DFT results

MgSnSb2 [I-42d], Sb on Sn's site / r2SCAN+rVV10 with HSE06 band edges / transition level ε(0/+) measured from the VBM: 0.70 eV / transition level ε(0/+) measured down from the CBM: 0.32 eV
Ba4LaSe5 [I4/mmm] / r2SCAN+rVV10 / imaginary dielectric function ε_2 (interband only) at 3 eV: 1.2 / imaginary dielectric function ε_2 (interband only) at 5 eV: 5.3
half-Heusler lithium zinc phosphide / PBEsol on HSE06 bands+SOC / orientation-averaged electron mobility at 300 K: 241.0 cm2/V·s / directionally averaged hole mobility at 300 K: 138.1 cm2/V·s [experiment: electron mobility = 5.7 cm²/(V s), hole mobility = 25 cm²/(V s) (295 K, Hall mobility, van der Pauw Hall effect)]
ZrTiC2 [R-3m] / r²SCAN / Zr 4d electron count per atom (filled states): 2.8 / Ti 3d electron count per atom (filled states): 2.6 / C 2p electron count per atom (filled states): 3.3 / centre of gravity of the occupied C 2p states with respect to the Fermi energy: -2.77 eV
PbTiWO6 [P-31c] / HSE06 / calculated direct band gap: 3.27 eV / calculated energy gap including spin-orbit interaction: 2.66 eV / calculated minimum vertical band gap in the presence of SOC: 2.99 eV
Ni3Si [Pm-3m], +6.75% shear strain between [110] and [001] / MACE-MPA-0 (machine-learned potential) / wavenumber of the lowest-lying optical phonon at the Brillouin zone centre (negative if imaginary): 150.1 1/cm
zircon-type HfSiO4(110) covered by TaN(10-10) (P-6m2) / r2SCAN+rVV10 with HSE06 band edges (remark: this method failed a lab check: a barrier's change between two metals on one substrate) / Schottky barrier Φ_n: 3.81 eV / Schottky barrier Φ_p: 3.48 eV
rhombohedral Li2ScInCl6 [R-3] / HSE06 / calculated band gap E_g: 3.9 eV
tetragonal silver(I,III) oxide (AgO) [P4_2/mmc] / PET-OMAD-S (machine-learned potential) (remark: without LO-TO splitting) / maximum zone-center phonon frequency (no LO-TO splitting): 483 1/cm
tetragonal Hf7Ru [I4/mmm] / TASK / electronic DOS in a window of about ±0.2 eV centered on the Fermi energy: 1.251 states/eV per atom
orthorhombic SrZnGa2Ge [Imm2] / r²SCAN / Zn quadrupolar coupling magnitude: 8.93 MHz / highest nuclear quadrupole resonance frequency of zinc: 2.58 MHz / electric field gradient V_zz at Ge: -4.91 ×10²¹ V/m² / electric field gradient asymmetry η at the germanium nucleus: 0.49 / Ge quadrupolar coupling magnitude: 23.3 MHz / highest nuclear quadrupole resonance frequency of germanium: 3.80 MHz
trigonal Ba3Sr2Mg2Au4 [P-3m1] / r2SCAN+rVV10 / barium 5d density of states at the Fermi energy per eV per barium atom: 0.84 / strontium 4d density of states at the Fermi energy per eV per strontium atom: 0.52 / gold 5d density of states at the Fermi energy per eV per gold atom: 0.031
tetragonal SrAg4 [I4/mmm], +1.6% (100) biaxial strain / PBEsol+SOC / electronic DOS in a window of about ±0.2 eV centered on the Fermi energy: 0.376 states/eV per atom
cubic PtAsP [P2_13] / r²SCAN / frequency of the most intense Raman mode: 232 1/cm / percent area of the most intense Raman band: 34 / absolute Raman scattering efficiency of the strongest line: 6900 ×10⁻⁹ per cm per sr / spectrally integrated Raman efficiency (all bands): 20000 ×10⁻⁹ per cm per sr / directionally averaged high-frequency permittivity: 19.79
tetragonal TaMn2Al5 [I4/mmm] / r²SCAN / DOS at the Fermi level: 0.51 per eV per atom
Mn2Ni4Zn3 [P-3m1] / r²SCAN / electric field gradient V_zz at Mn: 1.52 ×10²¹ V/m² / electric field gradient asymmetry η at the manganese nucleus: 0.00 / Mn quadrupolar coupling magnitude: 12.2 MHz / highest nuclear quadrupole resonance frequency of manganese: 3.65 MHz
rhombohedral BiFeO3(11-20)/cubic CeO2(110) interface / r2SCAN+rVV10 with HSE06 band edges / valence band discontinuity ΔE_v (positive if higher in BiFeO3): 0.807 eV / conduction band discontinuity ΔE_c (positive if higher in BiFeO3): 0.710 eV
monoclinic Al9Si2O16(BO3) [Cm] / r²SCAN / electron mass 30° off the [10−1] direction: 0.45 m_0 / electron effective mass along the b axis: 0.46 m_0 / electron mass 7° off the [101] direction: 0.48 m_0
cubic Ba2NpRuO6 [Fm-3m] / HSE06 / calculated direct band gap: 1.34 eV
monoclinic Ag4BeGe2S7 [Cc] / the study of doping limits (r2SCAN, against HSE06's band edges) / n-type Fermi-level limit below E_C: 0.662 eV / E_F − E_V at the p-type doping limit: 0.12 eV
triclinic CrTi5(PO4)6 [P1] / r2SCAN+U shifted to the HSE06 gap / refractive index (589 nm, 36° from c): 0.17 / refractive index at 589 nm for light polarized at 58° to a: 1.79 / n(589 nm) at 54° from the b axis: 1.80
tetragonal scandium tantalate (ScTaO4) [I-4m2], -2.25% strain along [001], no Poisson relaxation / LDA / wavenumber of the lowest-lying optical phonon at the Brillouin zone centre (negative if imaginary): 117.6 1/cm
monoclinic Ba3PoO6 [P2_1/c] / HSE06 / calculated direct band gap: 3.47 eV / calculated energy gap including spin-orbit interaction: 3.32 eV / calculated minimum vertical band gap in the presence of SOC: 3.52 eV
monoclinic C13H12O4 [P2_1] / r2SCAN+rVV10 shifted to the HSE06 gap / refractive index extrapolated to infinite wavelength: 1.72 / clamped-ion dielectric permittivity ε(∞): 2.97 / n(589 nm): 1.76 / birefringence in the long-wavelength limit: 0.193 / Δn at 589 nm: 0.216 / Abbe's number: 29